Formula  Symmetry  System  Method  Remark  Result  experimental value
chalcopyrite CuBSe₂  I4̄2d  -  r²SCANh  -  formation energy from the elements -0.23 eV/atom  -
Fm-3m TbN(100) on P3121 Te(10-10)  -  -  r²SCAN+rVV10  -  separation work 0.707 J/m2; closest atomic contact across the interface 2.15 angstrom; interfacial dipole shift -1.10 eV  -
TeBiCl  P3m1  -  HSE06+D3  -  bulk modulus 17 GPa  TeBiCl (hexagonal layered low-pressure phase, P63mc): bulk modulus 29 GPa (high-pressure powder XRD)
PbNaB₅O₉  P2₁/c  F substituting for O, 4e position (0.33, 0.65, 0.07), grown under conditions most conducive to this defect  r²SCAN with HSE06 band edges  further charges may be stable  ΔHf (EF = E_VBM + Eg/2) 0.72 eV  -
germanium-I  -  complex formed by Sb on a lattice site and an O interstitial defect  DFT-HSE06  -  binding energy (Sb(Ge)⁺¹ + Oᵢ⁰ ⇌ (Sb(Ge)-Oᵢ)⁺¹, positive = bound) 0.00 eV  -
KCr5O8  C2/m  -  r²SCAN+U  -  magnetization M 0.00 Bohr magnetons per atom  -
Pu₃PbTl₄O₁₂  Im3̄m  -  DFT-r2SCAN  -  average volume per atom 16.4 Å3/atom  -
rubidium hypophosphite (RbH₂PO₂)  Pnma  -  DFT-HSE06  -  calculated bandgap 6.84 eV  -